At the BLYP level, Na1 O5 V2 in Pmmn, #59 shows a calculated direct gap Eg^dir of 0.74 eV. Measurements on it find an optical gap of 0.9 eV (single crystal, 300 K, ellipsometry).

According to HSE06, Ir1 La2 O6 in P21/c, #14 has a calculated energy band gap of 2.00 eV.

At the r2SCAN level, Ag1 B1 Pd1 Pt2 in P4/mmm, #123 shows a ρλ figure of merit along the worst transport axis of 58.1 ×10⁻¹⁶ Ω m².

According to HSE06, Al3BAs4 in Cm has a calculated energy band gap of 1.54 eV.

According to r2SCAN, Y2Pt3GaSi4 in P-4m2 has a calculated energy gap including spin-orbit interaction of 0.00 eV.

At the r2SCAN level, La2Pd4InSi3 in P-4m2 shows a ΔHf of -0.88 eV per atom.

According to r2SCAN+rVV10, ordered Mg0.75Hg0.25Se in Pmn21, #31 has a specific heat at constant volume at 298 K of 0.315 J/(g K).

According to r2SCAN, Hf5AgSn3 in P63/mcm has a L* value of 75, a CIELAB red-green coordinate a* of 1, a CIELAB yellow-blue coordinate b* of 3 and a C*ab of 3.

At the r2SCAN+U shifted to the HSE06 gap level, Co2 O7 V2 in P21/c, #14 shows a real part of the refractive index at 589 nm with the electric field 38° off the a axis of 2.27, a n(589 nm) at 49° from c of 2.37 and an index of refraction along b at a wavelength of 589 nm of 2.39.

According to RPA+ on HSE06's orbitals, Li migration by the vacancy mechanism in LiTaO3 (rhombohedral, charge -1) (remark: not checked against measurements) has a migration barrier for a nearest-neighbor hop of 3.75 Å of 1.36 eV.

According to r2SCAN, Al6 B3 H4 Mg3 Na1 O31 Si6 in R3m, #160 has an avg. Bader charge (Na) of 0.90 e, an avg. Bader charge (Mg) of 1.76 e, an avg. Bader charge (Al) of 2.61 e, an avg. Bader charge (H) of 0.58 e, an avg. Bader charge (Si) of 3.34 e and an avg. Bader charge (B) of 2.44 e.

At the PET-MAD-S 1.6 (machine-learned potential) level, Ga1 Sb3 Zr2 in P-4m2, #115 shows an elastic constant C44 of 49.48 GPa, a polycrystalline Poisson's ratio ν (Hill average) of 0.245, a vL (polycrystal) of 4.492 km/s, a transverse wave speed cT in a polycrystalline solid of 2.610 km/s and a Debye temperature from elastic wave velocities of 304.5 K.

According to r2SCAN, RhPd2Be3 in P4/mmm has an interband contribution to ε2 at 3 eV of 12 and an interband contribution to ε2 at 5 eV of 6.0.

At the LDA level, a (110)-oriented surface of Ir4 Nb5 Pd1 in P4/mmm, #123 (4.0 Å film) shows a density of states within about 0.2 eV of the Fermi energy of 1.107 states/eV per atom.

According to r2SCAN+rVV10, C3H10I3NO3Pb in C2, #5 has an elastic stiffness C46 of -0.9 GPa.

According to r2SCAN, Ag1 Cu2 Sb2 Sr1 in P-3m1, #164 has a principal EFG component Vzz at the Sr site of -0.14 ×10²¹ V/m², a ηQ(Sr) of 0.00, a Sr quadrupolar coupling magnitude of 1.04 MHz, a highest-frequency Sr NQR line of 0.173 MHz, a principal EFG component Vzz at the Cu site of 0.22 ×10²¹ V/m² and a ηQ(Cu) of 0.00.

At the G0W0@r2SCAN level, Ni1 Ru3 in P63/mmc, #194 shows a τe at 2 eV (G₀W₀) of 3.7 fs, a G₀W₀ IMFP for 2 eV electrons of 2.07 nm, a G₀W₀ IMFP for 5 eV electrons of 1.8 nm, a G0W0 hole lifetime at 2 eV of 5.4 fs and an inelastic scattering length of holes at 2 eV in the G0W0 approximation of 1.4 nm.

According to r2SCAN, Al2 Ca1 Pt2 in P4/nmm, #129 has a mean atomic volume of 18.5 Å^3/atom.

At the r2SCAN level, TiTa14Ru in Cmmm shows a Ti atomic magnetic moment μ(Ti) of 0.52 Bohr magnetons.

At the r2SCAN on a learned potential's paths level, B vacancy diffusion in B7 Fe2 in Pbam, #55 (path: the easiest) shows a diffusion barrier of 0.64 eV.

At the M06-HF level, rock-salt MgSe in Fm-3m (+4.5% biaxial strain in the (110) plane, other dimensions held) shows a calculated min. direct gap of 7.289 eV. Experimentally, unstrained MgSe (zinc blende, F-43m) has a band gap of 4.05 eV (300 K).

At the r2SCAN level, C1 La2 N2 O4 Si1 in P21/c, #14 shows an rms vibrational amplitude of lanthanum along a single axis at T = 298 K of 0.077 angstrom, an rms vibrational amplitude of silicon along a single axis at T = 298 K of 0.071 angstrom, an rms vibrational amplitude of carbon along a single axis at T = 298 K of 0.087 angstrom, an rms vibrational amplitude of oxygen along a single axis at T = 298 K of 0.099 angstrom and an rms vibrational amplitude of nitrogen along a single axis at T = 298 K of 0.098 angstrom.

At the r2SCAN level, Lu3BiO3 in C2/m (at 300 K) shows a cubic anharmonic force as a percentage of the harmonic force at classical thermal displacements of 17, a 100 × τ_4ph⁻¹/τ_total⁻¹ for heat-carrying modes of 19 and an off-diagonal contribution to lattice thermal conductivity in percent of 20.

At the r2SCAN with HSE06 band edges level, the point defect V_S in Co1 La3 O6 S3 W1 in P63/m, #176 (remark: further charges may be stable) shows a (2+/+) thermodynamic transition level above the valence band edge of 0.34 eV, a (2+/+) thermodynamic transition level below the conduction band edge of 1.64 eV, a (+/0) thermodynamic transition level above the valence band edge of 1.08 eV and a (+/0) thermodynamic transition level below the conduction band edge of 0.90 eV.